Calculated properties

VNa₃Te₄ (space group R3m), at 3 GPa
functional: DFT (r2SCAN)
volume: 27.5 Å³/atom

PbRuLaSi (space group P2₁/m), +2% uniaxial strain along [010]
functional: DFT (r2SCAN)
volume: 22.6 Å³/atom

pyrite-type IrO₂
functional: DFT (r2SCAN)
volume: 9.8 Å³/atom
experiment: IrO2 (P42/mnm): volume = 10.68 Å³/atom (diffraction)

FeNb₈ (space group I4/mmm)
functional: MACE-MPA-0 (machine-learned potential)
volume: 17.4 Å³/atom

LuPd5P (space group P4/mmm)
functional: DFT (r2SCAN)
volume: 15.9 Å³/atom

Pd₂IrLa₈ (space group C2/m)
functional: DFT (r2SCAN)
volume: 32.9 Å³/atom

CuC₂S₂O₆F₆ (space group P-1)
functional: r²SCAN+rVV10
volume: 12.2 Å³/atom
experiment: volume = 13.02 Å³/atom (diffraction)

vacancy-ordered double perovskite RuCs₂Br₆
functional: r²SCAN+rVV10
volume: 32.8 Å³/atom

ScOBr (space group Pmmn)
functional: optB86b-vdW
volume: 20.3 Å³/atom
experiment: volume = 20.36 Å³/atom (293 K, diffraction)

MoTiCa₂O₆ (space group P2₁/c)
functional: r²SCAN+U
volume: 11.6 Å³/atom

Ga₂PSe (space group P6₃mc)
functional: r²SCAN+rVV10
volume: 22.3 Å³/atom

FeₓPb₁₋ₓPt₃ (x = 0.25) (space group Pm-3m), random substitutional alloy
functional: DFT (r2SCAN)
volume: 16.6 Å³/atom

ilmenite NbLiO₃
functional: DFT (PBEsol)
volume: 11.0 Å³/atom
experiment: volume = 11.26 Å³/atom (diffraction)

CsBa₂N₁₅ (space group Pnma)
functional: DFT (r2SCAN)
volume: 17.5 Å³/atom
experiment: volume = 17.44 Å³/atom (diffraction)

rock-salt BaO (space group Fm-3m)
functional: rev-vdW-DF2
volume: 21.1 Å³/atom

Bi₂ZnCaBa (space group Cmc2₁)
functional: DFT (PBEsol)
volume: 32.0 Å³/atom

AcN (space group Fm-3m)
functional: hybrid DFT (HSE06)
volume: 20.9 Å³/atom

CoTc₃ (space group P6₃/mmc)
functional: DFT (PBEsol)
volume: 12.9 Å³/atom

CeCsGeS₄ (space group P2₁/m)
functional: r²SCAN+rVV10
volume: 28.1 Å³/atom

Sn₄AuCs₃ (space group Pmmn)
functional: DFT (r2SCAN)
volume: 43.9 Å³/atom

InCuPdHf (space group F-43m)
functional: DFT (LDA)
volume: 16.0 Å³/atom

Bi₂ZrHf₃As₂ (space group P3m1)
functional: hybrid DFT (HSE06)
volume: 22.4 Å³/atom

CrLaO₄ (space group I4₁/a)
functional: DFT (PBEsol)
volume: 13.1 Å³/atom

CoCrSi₂ (space group P2₁)
functional: DFT (r2SCAN)
volume: 11.3 Å³/atom

InCl (space group Cmcm)
functional: r²SCAN+rVV10
volume: 28.1 Å³/atom
experiment: InCl (P213): volume = 29.56 Å³/atom (diffraction)

GdV0.75Ti0.25O3 (space group Pnma), random alloy
functional: r²SCAN+U
volume: 11.6 Å³/atom

Sc2PSe (space group P4/mmm)
functional: DFT (r2SCAN)
volume: 19.4 Å³/atom

Ga₆P₂AsSb₃ (space group P3m1)
functional: SevenNet-l3i5 (machine-learned potential)
volume: 25.2 Å³/atom

Hg₆Mg₂Ca (space group P-3m1)
functional: DFT (PBEsol)
volume: 22.6 Å³/atom

Ac₂GeI₂ (space group P-3m1)
functional: r²SCAN+rVV10
volume: 41.4 Å³/atom

Al₄Ir₆VTa (space group I4/mmm)
functional: HISS
volume: 13.6 Å³/atom

Be₅Hg₃S₇Se (space group P3m1)
functional: DFT (PBEsol)
volume: 18.2 Å³/atom